Calculated properties

Task: estimate the r2SCAN meta-GGA result for tetragonal Sc3Mg2Hf intermetallic (P4/mmm).
Answer: DOS(EF) (with SOC) 0.79 per eV per atom and cohesive energy including spin-orbit coupling 3.60 eV per atom

Q: What does MACE-MPA-0 (machine-learned potential) give for orthorhombic La2OSe2 (Ibam)?
A: The incompressibility is 73 GPa.

Q: What does r2SCAN meta-GGA give for trigonal Ni2PdSb6 (nickel palladium antimonide) (P-31m)?
A: The bare plasma frequency ωpl is 3.63 eV, the RMS Fermi velocity is 5.56 ×10⁵ m/s, the resistivity–mean free path product (ρλ) is 22.5 ×10⁻¹⁶ Ω m², the smallest intraband plasma frequency is 3.28 eV, the largest intraband plasma frequency is 4.25 eV and the ρλ product along the best axis is 17.9 ×10⁻¹⁶ Ω m².

Q: What does HSE06 hybrid DFT give for monoclinic SbO2F (C2/c)?
A: The theoretical smallest direct gap is 3.48 eV and the theoretical band gap with SOC is 3.31 eV.

Q: What does r2SCAN meta-GGA give for tetragonal Sr2CuZn4Ge3 (strontium copper zinc germanide) (P-4m2)?
A: The electric field gradient (EFG) Vzz at strontium nuclei is -2.71 ×10²¹ V/m², the electric field gradient asymmetry η at the strontium nucleus is 0.72, the abs(CQ) for Sr is 20.0 MHz, the highest-frequency Sr NQR line is 3.19 MHz, the electric field gradient (EFG) Vzz at copper nuclei is -1.14 ×10²¹ V/m² and the electric field gradient asymmetry η at the copper nucleus is 0.00.

Q: What does PBE0 give for C_O-Ca_Hf in baddeleyite-type HfO2?
A: The (0/−) charge transition level above the VBM is 3.84 eV, the (−/3−) charge transition level above the VBM is 4.14 eV and the (3−/4−) charge transition level above the VBM is 4.48 eV.

Q: What does r2SCAN meta-GGA give for a (110)-oriented orthorhombic SrB4S7 surface (Pmn21) (terminated by B over S)?
A: The surface energy is 0.48 J/m2.

Q: What does r2SCAN meta-GGA give for O-terminated diamond (110) covered by Ni2Si?
A: The specific interface energy γi is -0.52 J/m2.

Task: estimate the r2SCAN meta-GGA result for La12AlSi5 (Immm).
Answer: La 5d partial density of states at the Fermi level per eV per La atom 0.91, La 4f partial density of states at the Fermi level per eV per La atom 0.078, Al 3p partial density of states at the Fermi level per eV per Al atom 0.24 and Si 3p partial density of states at the Fermi level per eV per Si atom 0.16

Task: estimate the HSE06 hybrid DFT result for alpha-Ga4GeO8.
Answer: cell length a 12.25 Å, cell parameter along the b axis 3.001 Å and lattice parameter c 9.398 Å
In the lab, it shows a = 12.169, b = 3.005, c = 9.414 Å (diffraction, on the paper's own axes).

Q: What does DFT-LDA give for monoclinic SnSi4Ge2C (Cm) (-4.5% biaxial strain parallel to (001), zero out-of-plane strain)?
A: The E_strain is 55.61 meV atom⁻¹ and the mean biaxial stress (tension positive) is -11.83 GPa.

Q: What does r2SCAN+U give for monoclinic Ag3UBr2Cl6 (C2/m)?
A: The convex hull distance ΔE_hull is 34 meV atom⁻¹ and the crystal density is 4.49 g cm⁻³.

Q: What does r2SCAN+rVV10 give for Ge4TeSe3 (R3m) (remark: may be too low, without LO-TO splitting)?
A: The largest phonon frequency in the Brillouin zone is 212 cm⁻¹.

Task: estimate the HSE06 hybrid DFT result for F_C-N_C in 4H-SiC (P63mc).
Answer: net spin magnetic moment ms at defect charge +2 0 μ_B, net spin magnetic moment ms at defect charge 0 0 μ_B and net spin magnetic moment ms at defect charge -1 1 μ_B

Task: estimate the r2SCAN meta-GGA result for tetragonal CaAgCu2F8 (calcium silver copper fluoride) (I-4).
Answer: ab-plane effective electron mass 2.6 m0

Task: estimate the r2SCAN with spin–orbit coupling result for valence-band holes in monoclinic Ag2CdGeTeSe3 (Cm) (remark: The undoped crystal's own electrons and holes change the coefficient by 10 μV/K or more up to 10¹⁸ per cm³ at 300 K, up to 10¹⁹ at 600 K and up to 10²⁰ at 900 K, and the second set's often at heavier doping and lower temperature too. Those values, of which some even have their sign reversed, hang on the gap, and on giving electrons and holes the same relaxation time. r2SCAN usually makes a gap too narrow. HSE06 gives these bands a gap of 0.65 eV).
Answer: Seebeck coefficient α for a doping density of 1e+18/cm³ at 300 K 403 μV/K, Seebeck coefficient α for a doping density of 1e+19/cm³ at 300 K 272 μV/K, Seebeck coefficient α for a doping density of 1e+20/cm³ at 300 K 138 μV/K and Seebeck coefficient α for a doping density of 1e+21/cm³ at 300 K 57 μV/K